r2SCAN+rVV10 gives PaHfSe4 (C2/m) a volume per atom of 28 Å³/atom.

DFT-r2SCAN gives Ca2Cu15Ga2 (R-3m) a volume per atom of 14 Å³/atom.

DFT-r2SCAN predicts that Y8ZrN11 (P4/mmm) has a volume per atom of 15 Å³/atom.

r2SCAN+rVV10 predicts that C9H13N3O4 (P-1) has a volume per atom of 9 Å³/atom.

DFT-r2SCAN predicts that RbNiPu2S4 (Cmcm) has a volume per atom of 24 Å³/atom.

SevenNet-0 (machine-learned potential) predicts that NaSeO2F (P21/m) has a volume per atom of 16 Å³/atom.

BLYP gives LiV3O8 (P21/m) a volume per atom of 12 Å³/atom. In the lab, it shows a volume of 11.48 Å³/atom (diffraction).

MACE-MPA-0 (machine-learned potential) gives ZrVN2 (P3m1) a volume per atom of 10 Å³/atom.

r2SCAN+rVV10 predicts that ZnIn2Te4 (I-4) has a volume per atom of 33 Å³/atom.

DFT-r2SCAN gives Cu2RuO3 (P-1) a volume per atom of 11 Å³/atom.

DFT-r2SCAN gives TaSe4 (P4/mcc) a volume per atom of 23 Å³/atom.

r2SCAN+rVV10 gives K3U2ZrS6 (C2/m) a volume per atom of 25 Å³/atom.

DFT-r2SCAN predicts that Hf2Zr3NbN6 (C2/m) has a volume per atom of 12 Å³/atom.

DFT-r2SCAN gives LiRaAgAs2 (I-4m2) a volume per atom of 24 Å³/atom.

DFT-HSE06 predicts that SrHg2Mg2 (I4/mmm) has a volume per atom of 27 Å³/atom.

DFT-r2SCAN predicts that Sc2Pt3Al5 (Cmc21) has a volume per atom of 17 Å³/atom.

r2SCAN+U gives CuRuO4 (Cmmm) a volume per atom of 10 Å³/atom.

r2SCAN+rVV10 gives fcc platinum (non-spin-polarized) a volume per atom of 15 Å³/atom. In the lab, Pt (Fm-3m) shows a volume of 15.09 Å³/atom (diffraction).

DFT-r2SCAN predicts that HfRuSn (Pnma) has a volume per atom of 19 Å³/atom.

r2SCAN+rVV10 gives Eu2MgZn (P4/mmm) a volume per atom of 28 Å³/atom.

DFT-PBEsol predicts that VNbC2 (R-3m) has a volume per atom of 10 Å³/atom.

DFT-r2SCAN predicts that ZrB3 (P-31m) has a volume per atom of 10 Å³/atom.

r2SCAN+rVV10 predicts that La3Ag (P4/mmm) has a volume per atom of 32 Å³/atom.

r2SCAN+rVV10 predicts that Ti4CoAg (P4/mmm) has a volume per atom of 16 Å³/atom.

DFT-r2SCAN predicts that Ba2In (I4/mcm) has a volume per atom of 49 Å³/atom.

r2SCAN+rVV10 gives C6H16N2S4W (P-1) a volume per atom of 11 Å³/atom. In experiments on it, the volume is 11.14 Å³/atom (293 K, diffraction).

DFT-r2SCAN predicts that CaPd2SbH (Cmcm) has a volume per atom of 17 Å³/atom.

DFT-r2SCAN predicts that MgTaPd4 (C2/m) has a volume per atom of 16 Å³/atom.

DFT-r2SCAN gives Ti3Ir (Cmcm) a volume per atom of 16 Å³/atom. As measured, Ti3Ir (Pm-3n) has a volume of 15.64 Å³/atom (diffraction).

DFT-PBEsol gives HgPb3Se2Te2 (Cmmm) (biaxially strained by -2.4% in the (010) plane) a volume per atom of 29 Å³/atom.

r2SCAN+SOC predicts that Pd8TeS (P-4) (biaxially strained by -2.4% in the (001) plane) has a volume per atom of 16 Å³/atom.

r2SCAN-L predicts that ZrCu3 (P63/mmc) has a volume per atom of 15 Å³/atom.